Laboratory data

compound	unit cell volume (measured)
Sr2V2Se3O13 (P21/c, 80 atoms per cell, 296 K, diffraction)	1209 Å³, or 15.11 Å³ per atom
RuSe2 (pyrite, Pa-3, 12 atoms per cell)	209 Å³, or 17.41 Å³ per atom
LiH4C5S2NO7F6 (P212121, Z = 4, 110 K, diffraction)	1241 Å³, or 11.94 Å³ per atom
SiAg4O4 (P42/n, Z = 2, diffraction)	265.5 Å³, or 14.75 Å³ per atom
Hf3Ge (Ti3P type, P42/n, Z = 8)	646.3 Å³, or 20.20 Å³ per atom
LaCu4 (I-4m2, Z = 18, diffraction)	1523 Å³, or 16.92 Å³ per atom
TiCu4 (Pnma, Z = 4)	254 Å³, or 12.70 Å³ per atom
BaSc3AgS6 (Pnma, Z = 8, diffraction)	1958 Å³, or 22.25 Å³ per atom
AgCrS2 (trigonal layered R3m, R3m, hexagonal axes, 12 atoms per cell, ceramic, 300 K, powder XRD)	217.8 Å³, or 18.15 Å³ per atom
MnNi2Sb (Fm-3m, Z = 4, diffraction)	216 Å³, or 13.50 Å³ per atom
PH16PdC5N2ClO4 (P-1, 60 atoms per cell, 100 K, diffraction)	571.5 Å³, or 9.53 Å³ per atom
ErCrO3 (Pnma, 20 atoms per cell, powder, 295 K, X-ray Rietveld)	217.3 Å³, or 10.86 Å³ per atom